First-principles data

Ag<sub>3</sub>Tc<sub>4</sub>O<sub>16</sub> in P-4
functional: DFT (r2SCAN)
mean atomic volume: 14 Å³ per atom

Co<sub>5</sub>SiP<sub>2</sub> in Amm2
functional: r2SCAN+rVV10
mean atomic volume: 12 Å³ per atom

TlCl in Fm-3m
functional: hybrid DFT (HSE06)
mean atomic volume: 35 Å³ per atom
experiment: TlCl (Pm-3m): volume 29.68 Å³/atom (diffraction)

Mn4Pd15Bi in P4/mmm
functional: DFT (r2SCAN)
mean atomic volume: 15 Å³ per atom

In2Ga2B4AsP7 in P1, P1 order with 32% unlike pairs
functional: DFT (r2SCAN)
mean atomic volume: 17 Å³ per atom

V<sub>3</sub>Nb<sub>2</sub> in R-3m
functional: BEEF-vdW
mean atomic volume: 15 Å³ per atom

PbMnSBr<sub>2</sub> in Cmcm
functional: r2SCAN+U+rVV10
mean atomic volume: 26 Å³ per atom